DFT results

According to DFT (r2SCAN), In5Pb3 (space group P4/mmm) has a N_5s(E_F) of In in states/(eV·In atom) of 0.14, a N_5p(E_F) of In in states/(eV·In atom) of 0.32, a N_6s(E_F) of Pb in states/(eV·Pb atom) of 0.066 and a N_6p(E_F) of Pb in states/(eV·Pb atom) of 0.48.

According to r²SCAN+U, Li2Ni3GaO8 (space group C2/m) has an energy above the ground-state hull of 13 meV/atom and a theoretical density of 4.90 g/cm^3.

At the DFT (r2SCAN) level, SrCoAgGe (space group P4/nmm) (remark: The state that began with all its spins parallel has lost its moments, and lies 11 meV per spin above this order in r2SCAN, which is far less than parallel spins do in the model. So its spins don't follow the model, and none of these values can be relied on) shows a Weiss constant θ of -552 K.

According to DFT (r2SCAN), MgHgS2 (space group P3m1) has a lowest optical phonon frequency at Γ (imaginary shown as negative) of 21.48 1/cm.

According to r²SCAN+rVV10, C12H20Cl2N2O2Pd (space group P21) has an electron effective mass m_n* (density of states) of 13 mₑ, a N_c at 300 K of 1.2e+21 cm⁻³, a CB1–CB2 separation of 0.00 eV, a m_h* of 21 mₑ, a DOS effective mass m*_DOS (holes) of 15 mₑ and a 300 K effective density of valence-band states N_V of 1.4e+21 cm⁻³.

According to r²SCAN+rVV10, EuPSe3 (space group P21/c) has an atomic volume of 25.8 Å3/atom. Experimentally, it has a volume of 26.50 Å³/atom (diffraction).

At the r²SCAN+rVV10 level, a film of cubic YB6(111) on TaN(10-10) (P-62m) shows an ideal work of separation (W_sep) of 3.63 J/m2, a shortest distance across the interface of 1.57 Å and a contact potential difference of 0.19 eV.

According to r²SCAN shifted to the HSE06 gap, InRuSbO6 (space group P42nm) has a calculated E_onset − E_g of 0.19 eV, a direct-transition absorption onset at α = 10 × 10⁴ cm⁻¹ of 3.31 eV, an absorption coefficient at 589 nm from direct transitions of 0.00 per μm and an ideal solar cell efficiency η (thickness L = 0.5 μm, direct absorption) of 9.7 %.

At the r²SCAN+rVV10 level, KGaSb4 (space group Pnma) shows a calculated lowest direct bandgap including spin-orbit interaction of 0.48 eV.

At the DFT (r2SCAN) level, Na5Eu4Si4O16F (space group I-4) shows a vib. free energy (50 K) of 69 meV/atom, a vib. free energy (100 K) of 67 meV/atom, a vib. free energy (200 K) of 56 meV/atom, a vib. free energy (298 K) of 37 meV/atom, a vib. free energy (600 K) of -55 meV/atom and a vib. free energy (1000 K) of -233 meV/atom.

At the DFT (r2SCAN) level, BiRhO3 (space group C2/m) shows an electron effective mass m_n* (density of states) of 1.7 mₑ, a N_c at 300 K of 5.4e+19 cm⁻³, a CB1–CB2 separation of 0.06 eV, a m_h* of 1.2 mₑ, a DOS effective mass m*_DOS (holes) of 3.8 mₑ and a 300 K effective density of valence-band states N_V of 1.9e+20 cm⁻³.

At the PBEsol+D4+SOC level, Sr2SeF2 (space group I4/mmm) shows an atomic volume of 19.8 Å3/atom.

At the MS-PBEl level, CdSn3Se4 (space group Pm-3m) shows an enthalpy of formation of -0.36 eV atom⁻¹.

According to DFT (r2SCAN), HgZn3SeTe3 (space group Pmm2) (+2.25% shear strain between [100] and [010]) has a strain energy per atom of 0.639 meV/atom and a shear stress of 0.319 GPa.

According to DFT (r2SCAN), MgHfWO6 (space group P42nm) has a powder SHG coefficient of 1.28 pm/V, a largest nonlinear optical coefficient d with fundamental and second harmonic polarised in the same direction of 2.68 pm/V and a Miller δ of 0.025 pm/V.

According to r²SCAN+U+rVV10 shifted to the HSE06 gap, BaSn2VCl8 (space group P-1) has an index of refraction at 51° to the b-axis for a wavelength of 589 nm of 2.03, an index of refraction at 47° to the b-axis for a wavelength of 589 nm of 2.06 and a n(589 nm) at 24° from c of 2.11.